Computed values

Crystal, Space group, Case, Method, Calculated Eg [eV], measured
NaN3, R-3m, at 7.5 GPa, PBE0@PBE, 5.73, -
KSi (potassium monosilicide), I-43m, -, DD-RSH-CAM, 2.70, -
Tl3TaS4, P-43m, -, HSE06 with spin-orbit coupling, 3.72, Tl3TaS4 (I-43m): optical gap = 2.6 eV (optical transmittance edge)
GaAs (gallium(III) arsenide), -, uniaxial strain ε = -0.5% along [110], DFT-PBE, 0.15, "unstrained GaAs (sphalerite, F-43m): band gap = 1.42 eV (298 K)"
BaTa2O6, P-31m, -, DFT-HSE06, 5.96, BaTa2O6 (orthorhombic): band gap = 4.1 eV
Al1 Ga1 O3, R-3, -, an optimally tuned hybrid with spin-orbit coupling, 7.31, "Al1 Ga1 O3 (alloy, R-3c): band gap = 6.45 eV (film, XPS energy-loss onset)"
Pb2GeF6, P31m, -, DFT-HSE06, 3.68, -
Li2 O2 Zn1, P-3m1, nonmagnetic calculation, DFT-r2SCAN, 3.80, -
anatase titania, I41/amd, under an applied pressure of 5 GPa, DFT-PBE, 2.09, "TiO2 (anatase, I41/amd) at ambient pressure: band gap = 3.2 eV (bulk value)"
Ba1 O2 Pb1, Cc, -, r²SCAN+rVV10, 2.34, -
Ba1 P2 Rh2, I4/mmm, -, vdW-DF-cx, 0.00, "band gap = 0 eV (a metal, no gap)"
B3 N3 Na2 S1, P321, -, r²SCAN+rVV10, 2.55, -
La2GeI2, R-3m, -, DFT-HSE06, 0.70, -
NaAlBr4 (sodium aluminum bromide), I41/a, -, DFT-HSE06, 5.26, -
Bi1 Ca3 F4, P4/mmm, -, DFT-r2SCAN, 0.00, -
In2TeSe4, I4/m, -, DFT-HSE06, 2.05, -